First-principles data

crystal	symmetry	case	theory	remark	result	experiment
RbCuMn2Cl8	P-3	-	r2SCAN+U+rVV10	-	m_e* (∥ ab) 2.1 m_e; electron effective mass along c 1.2 m_e	-
hexagonal YbCuSb	P6₃/mmc	-	DFT-r2SCAN	-	mean imaginary dielectric constant ε₂ due to interband transitions at wavelengths of 800 to 2500 nm 12	-
hexagonal GdCuO₂	P6₃/mmc	-	DFT-HSE06	-	computed electronic band gap 3.82 eV	-
orthorhombic SrNi₅B₂	Immm	-	DFT-r2SCAN	-	intensity reflection coefficient at 450 nm 55 %; intensity reflection coefficient at 550 nm 59 %; intensity reflection coefficient at 633 nm 62 %; intensity reflection coefficient at 650 nm 62 %	-
rhombohedral Cs₂CuNi₃F₁₂	R-3m	-	r2SCAN+U	-	size of the Ni NMR quadrupolar coupling C_Q 8.06 MHz; highest nuclear quadrupole resonance frequency of nickel 4.03 MHz	-
triclinic MgV₄O₁₀	P-1	-	r2SCAN+U	-	per-axis rms displacement of Mg atoms from equilibrium at 298 K 0.082 angstrom; per-axis rms displacement of V atoms from equilibrium at 298 K 0.068 angstrom; per-axis rms displacement of O atoms from equilibrium at 298 K 0.088 angstrom	-
MgHg3S4	C2/m	-	DFT-PBEsol	doubtful	average electronic part of the relative permittivity 11.66; long-wavelength index of refraction (isotropic average) 3.414	-
Sr6Pd2Au	P-31m	-	DFT-r2SCAN	-	4d-projected electron count per Pd site in the occupied bands 9.8; DOS-weighted average of E − E_F over occupied Pd 4d states -2.81 eV; 5d-projected electron count per Au site in the occupied bands 9.9; DOS-weighted average of E − E_F over occupied Au 5d states -4.69 eV	-
RbBa2Mn2F11	I4/mmm	-	r2SCAN+U shifted to the HSE06 gap	-	refractive index at 589 nm (E ⊥ c) 1.53; refractive index along the c axis at 589 nm 1.48	-
tetragonal manganese(II) chloride	P4/nbm	-	LMBJ	doubtful	directionally averaged hole effective mass (harmonic mean) 6.121 m_e	-
orthorhombic V₅Pd	Cmmm	-	DFT-r2SCAN	without LO-TO splitting	ω_max(Γ) 292 cm^-1	-
tetragonal Mg₅SeS₄	I4/mmm	-	r2SCAN+rVV10	-	incompressibility 78 GPa	-
Be2TeO	Cm	-	DFT (LDA)	-	directionally averaged hole effective mass (harmonic mean) 0.580 m_e; G_Hill 26.74 GPa; aggregate Young's modulus Y (VRH) 69.08 GPa; maximum zone-centre vibrational frequency of the computational cell 1034 cm^-1; polycrystalline Poisson's ratio ν (Hill average) 0.292; isotropic aggregate V_P 4.634 km/s	-
trigonal K₃SnGe₂Br₉	P-3m1	-	DFT-HSE06	-	computed electronic band gap 0.74 eV	-
MgNi2Sn4	R-3m	-	DFT-r2SCAN	-	Ni 3d projected DOS at the Fermi level (states/eV per Ni atom) 0.31; Sn 5s projected DOS at the Fermi level (states/eV per Sn atom) 0.062; Sn 5p projected DOS at the Fermi level (states/eV per Sn atom) 0.31	-
tetragonal Nb₅In₂Ga	I4/mcm	-	DFT-r2SCAN	-	enthalpy of formation -0.17 eV per atom	-
K2Ni3Se4	Fmmm	-	r2SCAN shifted to the HSE06 gap	-	index of refraction for a-polarized light (589 nm) 3.02; refractive index n along [010] at λ = 589 nm 3.05; refractive index along the c axis at 589 nm 3.24	-
hexagonal RbK₂Bi	P-6m2	-	r2SCAN+rVV10	-	m_h* (ab plane) 6.0 m_e; m_h* (∥ c) 2.5 m_e	-
orthorhombic Ca₃RhAu₂	Pnma	-	DFT-r2SCAN	-	4d-projected electron count per Rh site in the occupied bands 9.0; DOS-weighted average of E − E_F over occupied Rh 4d states -1.71 eV; 5d-projected electron count per Au site in the occupied bands 9.8; DOS-weighted average of E − E_F over occupied Au 5d states -4.74 eV	-
orthorhombic BaMgTe₂	Pnma	-	r2SCAN+rVV10	-	incompressibility 34 GPa	-
rhombohedral Ag₃AuS₂	R-3m	-	PET-OMat-S (machine-learned potential)	-	volume per atom 26.4 Å³ per atom	Ag3AuS2 (P4132): volume = 19.13 Å³/atom (diffraction)
Sr4Zr3TiO12	P-1	Al on Zr's site, site 1b at 0 0 0.5	r2SCAN with HSE06 band edges	further charges may be stable	PL FWHM (300 K, electron capture, initial charge 0) 0.69 eV	-
tetragonal Ca₂BeN₂	I4/mmm	-	DFT-r2SCAN	-	main component V_zz of the EFG tensor at Ca 4.66 ×10²¹ V/m²; calcium electric field gradient (EFG) asymmetry parameter 0.00; size of the Ca NMR quadrupolar coupling C_Q 4.59 MHz; highest nuclear quadrupole resonance frequency of calcium 0.984 MHz; main component V_zz of the EFG tensor at Be -1.66 ×10²¹ V/m²; beryllium electric field gradient (EFG) asymmetry parameter 0.00	-
inverse weberite MnGaF₅·2H₂O	-	-	r2SCAN+U	-	computed electronic band gap 3.86 eV	-
P63/mmc Zr(0001) on I4/m Nb21S8(100)	-	-	r2SCAN+rVV10	-	separation work 3.61 J/m^2; minimum distance across the interface d_min 2.60 angstrom; work function difference (Zr minus Nb₂₁S₈) 0.43 eV	-
tetragonal CdZn₂BeTe₄	P-42m	-	G0W0 with spin-orbit coupling	-	computed electronic band gap 2.45 eV	-
tetragonal Hf₃FeAl₁₂	P4/mmm	-	DFT-r2SCAN	-	d ln M/d ln V 1.91; bulk modulus (K) 112 GPa	-
amorphous In62Ga38 oxide	-	-	r2SCAN+rVV10	a learned potential made the glass	harmonic vibrational heat capacity per unit mass at 100 K 0.176 J/g·K; harmonic vibrational heat capacity per unit mass at 150 K 0.257 J/g·K; harmonic vibrational heat capacity per unit mass at 200 K 0.319 J/g·K; harmonic vibrational heat capacity per unit mass at 250 K 0.364 J/g·K; harmonic vibrational heat capacity per unit mass at 300 K 0.397 J/g·K; harmonic vibrational heat capacity per unit mass at 400 K 0.439 J/g·K	-
tetragonal BaCa₂YPd	P4/mmm	-	DFT-r2SCAN	-	intensity reflection coefficient at 450 nm 57 %; intensity reflection coefficient at 550 nm 56 %; intensity reflection coefficient at 633 nm 55 %; intensity reflection coefficient at 650 nm 55 %	-
monoclinic Ca₃Cu₃Zn	C2/m	-	DFT-r2SCAN	-	G-modulus 19.5 GPa; modulus of elasticity in tension 51.3 GPa; Poisson ratio (ν) 0.32; ρ_calc 4.08 g/cm^3; bulk modulus (K) 46.3 GPa; A_U 0.37	-
monoclinic CuAgAsP₃	P2₁	-	DFT-HSE06	-	computed smallest valence-to-conduction band separation at the same k-point 1.42 eV	-
CaNiZn	Pnma	-	DFT-r2SCAN	-	shortest Ni–Zn distance 2.50 angstrom; shortest Ca–Ni distance 2.93 angstrom	-